[r2SCAN+rVV10] amorphous silicon-selenium (44 at.% Si and 56 at.% Se) (remark: a learned potential made the glass): density (d) = 3.191 g/cm^3, Young's modulus = 23.245 GPa, mean coordination number ⟨r⟩ = 2.883, average bond length d_avg = 2.310 angstrom, formation energy per atom = -0.291 eV per atom
[DFT-r2SCAN] AgVO3 in C2/m, on the lattice of AgTaO3: median optical transition energy = 4.953 eV
[r2SCAN + SOC] P₂S₇ in P-1, hole carriers: absolute Seebeck coefficient S(T = 600 K) at doping level N = 1e+18 cm⁻³ = 703 uV/K, absolute Seebeck coefficient S(T = 600 K) at doping level N = 1e+19 cm⁻³ = 505 uV/K, absolute Seebeck coefficient S(T = 600 K) at doping level N = 1e+20 cm⁻³ = 308 uV/K, absolute Seebeck coefficient S(T = 600 K) at doping level N = 1e+21 cm⁻³ = 122 uV/K
[r2SCAN+rVV10] C₄H₁₂BN in P-1: electron mass 30° off the [1−11] direction = 0.81 m_0, electron mass 16° off the [011] direction = 2.3 m_0, electron mass 22° off the [11−1] direction = 2.9 m_0
[r2SCAN+U] Cr₂CaK₃O₈H in C2/m: mean atomic volume = 15 Å3/atom
[optB88-vdW] SnHgCu₂Te₄ in I-42m, Na_{Sn}, 1 in 4: calculated HOMO-LUMO gap = 0.000 eV
[PET-OMAD-S (machine-learned potential)] Cu₂SiTe₃ in Cmc2₁: Hill-averaged shear modulus G_H = 24.25 GPa, E_VRH = 63.98 GPa, Poisson's ratio (Voigt–Reuss–Hill average) = 0.319, v_L (polycrystal) = 3.960 km/s, transverse sound velocity v_t of the polycrystalline aggregate = 2.041 km/s, θ_D from elastic constants = 230.9 K
[DFT-r2SCAN] WSc₅YO₁₂ in P1, -2% biaxial strain in the (001) plane: lowest zone-center optical phonon frequency (negative if imaginary) = 133.2 cm-1, ε_∞ (isotropic average) = 4.708, long-wavelength refractive index n_∞ averaged over polarisation directions = 2.170
[DFT-r2SCAN] AlNbHf₂(110) surface in Cmcm: E_vac − E_F = 3.9 eV
[r2SCAN+U] VNpF₆ in Fm-3m: energy above the convex hull = 108 meV atom⁻¹, theoretical density = 4.39 g/cm^3, SOC-corrected formation energy = -3.602 eV per atom
[r2SCAN+U] NiSnF6 in R-3: magnetization M = 0.0 Bohr magnetons per atom
[r2SCAN+U+rVV10] Rb2WBr6 in C2/m, (20-1) surface, ending in RbBr3 over W: site-projected magnetic moment of the outermost W atoms = 1.39 Bohr magnetons
[r2SCAN + SOC] SnMg₂SiN₄ in I-42m, hole carriers: absolute Seebeck coefficient S(T = 600 K) at doping level N = 1e+18 cm⁻³ = 696 uV/K, absolute Seebeck coefficient S(T = 600 K) at doping level N = 1e+19 cm⁻³ = 498 uV/K, absolute Seebeck coefficient S(T = 600 K) at doping level N = 1e+20 cm⁻³ = 300 uV/K, absolute Seebeck coefficient S(T = 600 K) at doping level N = 1e+21 cm⁻³ = 109 uV/K
[r2SCAN+rVV10] amorphous Si66Mg20Ge14 oxide (remark: a learned potential made the glass; the cells have voids): specific heat capacity in the harmonic approximation at 500 K = 0.902 kJ/(kg K), specific heat capacity in the harmonic approximation at 600 K = 0.955 kJ/(kg K)
[DFT-r2SCAN] Sc₄SbS₂(130) surface in Cmcm: adsorption energy of the undissociated NH₃ molecule with the r²SCAN meta-GGA = -1.07 eV
[DFT-r2SCAN] Hf2TiIr2In3 in Amm2: average interband ε₂ between 800 and 2500 nm = 47
[DFT-r2SCAN] lanthanum magnesium titanate (La₂MgTiO₆) in P2₁/c (remark: without LO-TO splitting): highest optical phonon frequency at Γ = 712 cm-1 [experimental value: highest zone-centre phonon = 722.2 cm⁻¹ (powder, Raman)]
[r2SCAN+rVV10 with HSE06 band edges] Na₂Se(111)/BaMg₂Bi₂(0001) heterostructure, lattice match 2: hole barrier from Na₂Se into BaMg₂Bi₂ = -2.44 eV
[DFT (LDA)] HgSbTeI in Cm, (010) surface, 4.2 Å film: surface ionisation energy = 5.4 eV
[DFT-r2SCAN] Mg₂BaN₂ in I4/mmm: minimum magnesium–nitrogen bond distance d_min = 2.11 angstrom, minimum barium–nitrogen bond distance d_min = 3.21 angstrom
[r2SCAN+U] MnCr2TaO8 in Cmmm: magnitude of m_s(Mn) with SOC = 2.55 Bohr magnetons, magnitude of m_s(Cr) with SOC = 2.10 Bohr magnetons
[r2SCAN+U] Na₂Ni₃P₂O₁₀H₂ in C2/m: electron occupation of the 3d subshell per nickel atom = 8.2, normalized first moment of the occupied Ni 3d projected density of states about the VBM = -2.54 eV, electron occupation of the 1s subshell per hydrogen atom = 0.3, normalized first moment of the occupied H 1s projected density of states about the VBM = -7.12 eV, electron occupation of the 3p subshell per phosphorus atom = 1.1, normalized first moment of the occupied P 3p projected density of states about the VBM = -5.63 eV
[HSE06 + SOC] ordered Mg₀.₅Hg₀.₅Te in P-4m2: intrinsic conductivity normalised by the relaxation time τ at 600 K = 5.2e-05 ×10¹⁸ per Ω m s, intrinsic conductivity normalised by the relaxation time τ at 900 K = 0.0039 ×10¹⁸ per Ω m s
[DFT-r2SCAN] rock salt ytterbium monosulfide(110) surface in Fm-3m, terminated by YbS over YbS: azimuthally averaged tensile surface stress = 0.5 N/m